Computed values

[HSE06] (1 1 0)-oriented BeMgS2 surface (space group I-42d, #122), terminated by S over MgBe, from the bulk band edges: surface electron affinity (EA) = 2.75 eV
[r2SCAN] AlIn5P2As4 (space group P3m1, #156), neutral phosphorus vacancy (next to 4 In), 48-atom simulation cell, with respect to the elemental phases: ΔEf = 2.71 eV
[HSE06] Zr6AlSi (space group P-6m2): calculated energy band gap = 0.00 eV
[r2SCAN] Ca2ZnSi (space group P21/m): imaginary part of the interband dielectric function at 3 eV = 11, imaginary part of the interband dielectric function at 5 eV = 5.6
[r2SCAN+U] Ba3Ta2VO9 (space group P-3m1): per-axis rms displacement of Ba atoms from equilibrium at 298 K = 0.075 angstrom, per-axis rms displacement of Ta atoms from equilibrium at 298 K = 0.052 angstrom, per-axis rms displacement of V atoms from equilibrium at 298 K = 0.057 angstrom, per-axis rms displacement of O atoms from equilibrium at 298 K = 0.079 angstrom
[r2SCAN+U] CaLaMnTiO6 (space group Pc): critical temperature for antiferromagnetic order = 14 K, magnetic transition temperature from mean-field theory (MFT) = 23 K, Weiss temperature = -5.2 K; vs measured: CaLaMnTiO6 (distorted perovskite): Curie-Weiss temperature = 100 K (magnetic susceptibility)
[PET-MAD-S 1.6 (machine-learned potential)] BiYNa2Te3Se (space group Pm, #6), (010) biaxial strain, ε = +1%: strain-induced change in total energy = 0.994 meV/atom, avg. in-plane stress (+ = tension) = 0.532 GPa
[r2SCAN+U] NpInCl5 (space group C2/c, #15): average volume per atom = 34.6 Å^3/atom
[r2SCAN] AgTmGe (space group P-62m, #189): wavelength of the dip in reflectivity = 450 nm, reflectance R(λ_dip) = 46 %
[r2SCAN] SnFe3 (space group Pmmn, #59): μ0M = 1.66 T, electron spin polarisation at εF = -32 %; vs measured: SnFe3 (P63/mmc): saturation magnetisation = 1.48 T (300 K)
[r2SCAN] Rh2CaBa3O9 (space group C2/c, #15): principal component of the electric field gradient at the calcium site = 0.25 ×10²¹ V/m², η of the EFG at Ca = 0.86, abs(CQ) for Ca = 0.247 MHz, position of the highest-frequency peak in the calcium NQR spectrum = 0.049 MHz, principal component of the electric field gradient at the rhodium site = 4.09 ×10²¹ V/m², η of the EFG at Rh = 0.32
[r2SCAN+rVV10] GaAs (110)/ScAlO3 (100) stack: W_sep = 0.59 J/m², shortest interfacial contact distance = 1.96 angstrom, interface dipole = 0.75 eV
[HSE06] La3Ti2Ge4N11 (space group P4bm): calculated smallest direct gap = 3.72 eV, calculated band gap with SOC = 3.65 eV, density ρ = 5.38 g/cc, signed distance to the hull of all other phases (positive above) = 20 meV/atom
[r2SCAN + spin-orbit coupling] Al5CrHf (space group P4/mmm, #123): magnetization due to electron spin = 0.26 T
[r2SCAN] Hf2CoIn (space group C2/m): abs(CQ) for In = 363 MHz, position of the highest-frequency peak in the indium NQR spectrum = 60.5 MHz
[r2SCAN+rVV10] Rb6H4Se (space group Cmcm): distance between the nearest rubidium and hydrogen atoms = 2.83 angstrom, distance between the nearest rubidium and selenium atoms = 3.29 angstrom
[r2SCAN] (1 1 0)-oriented InAg2Mg surface (space group Fm-3m, #225), 9.4 Å thick: D(E) averaged from about 0.2 eV below to about 0.2 eV above EF = 0.271 states/eV per atom
[r2SCAN] cubic Laves phase PuNi2 (space group Fd-3m): total magnetic moment per atom = 0.00 Bohr magnetons per atom
[HISS] AlIr2Mn (space group Fm-3m, #225), in the MnCo2Al lattice: total magnetic moment per atom = 1.10 Bohr magnetons per atom
[r2SCAN] CaTm2S4 (space group Pnma): density ρ = 5.25 g/cc, signed distance to the hull of all other phases (positive above) = -12 meV/atom; vs measured: density = 5.25 g/cm³ (orthorhombic)
[r2SCAN+U] NpPbNa2Br8 (space group P2/m, #10): neptunium site moment = 3.00 μ_B
[the study of doping limits (r2SCAN, against HSE06's band edges)] In27As26N (space group P1, #1): n-type dopability limit below the conduction-band minimum (CBM) = -1.06 eV, p-type pinning energy relative to the VBM = -0.17 eV
[r2SCAN] Pt3Ni4Co (space group C2/m, #12): principal component of the electric field gradient at the cobalt site = 4.10 ×10²¹ V/m², abs(CQ) for Co = 41.6 MHz, position of the highest-frequency peak in the cobalt NQR spectrum = 8.85 MHz
[r2SCAN+rVV10 shifted to the HSE06 gap] DyCo(CN)6·4H2O (space group Cmcm, #63) (remark: 4f levels left out): direct absorption onset at α = 1 μm⁻¹ = 6.96 eV, calculated absorption threshold measured from the band-gap energy = 0.20 eV, direct absorption onset at α = 10 μm⁻¹ = 7.65 eV, absorption coefficient at 589 nm from direct transitions = 0.00 per μm, theoretical maximum power conversion efficiency of a 0.5 μm thick solar cell from direct absorption = 0.0 %
[r2SCAN] Zn5AuCu4 (space group P4/mmm, #123): imaginary part of the interband dielectric function at 3 eV = 12, imaginary part of the interband dielectric function at 5 eV = 4.8
[EAM (force field)] Pt4CoNi (space group P4/nmm), +3% shear strain between [110] and [001]: strain-induced change in total energy = 3.538 meV/atom, τ = 2.788 GPa
[r2SCAN] GaAs (space group P42/mnm, #136): average volume per atom = 24.0 Å^3/atom; vs measured: GaAs (F-43m): volume = 22.59 Å³/atom (diffraction)
[r2SCAN+rVV10] Bi2In3Mg (space group I41/amd, #141): unscreened Drude plasma frequency ħω_p = 4.40 eV, smallest principal Drude plasma energy ħω_p = 3.69 eV, lowest plasmon energy ħω_pl = 11.58 eV, plasmonic FOM (−Re ε/Im ε) at 633 nm = 0.51, total solar absorptance of an opaque surface = 28 %, light transmittance τv of a 10 nm layer = 14 %
[r2SCAN+rVV10 with HSE06 band edges] film of YNi2 (111) on Li2O (111) (remark: this method failed a lab check: a barrier's change between two metals on one substrate): n-type Schottky barrier height = 2.05 eV, p-type Schottky barrier height = 4.62 eV
[r2SCAN] InLaGe (space group Cmcm, #63): electron occupation of the 5d subshell per lanthanum atom = 2.2, occupied La 5d band centre relative to EF = -2.07 eV, electron occupation of the 4f subshell per lanthanum atom = 0.2, occupied La 4f band centre relative to EF = -1.29 eV, electron occupation of the 5s subshell per indium atom = 1.1, occupied In 5s band centre relative to EF = -5.28 eV
[r2SCAN] LuB4 (space group P4/mbm): principal component of the electric field gradient at the lutetium site = -3.53 ×10²¹ V/m², η of the EFG at Lu = 0.23, abs(CQ) for Lu = 298 MHz, position of the highest-frequency peak in the lutetium NQR spectrum = 63.6 MHz
[HSE06] (2 1 0)-oriented rock-salt PbSe surface, terminated by a half-occupied layer of PbSe over PbSe, from the bulk band edges: surface electron affinity (EA) = 3.85 eV; vs measured: PbSe (Fm-3m): surface electron affinity = 4.2 eV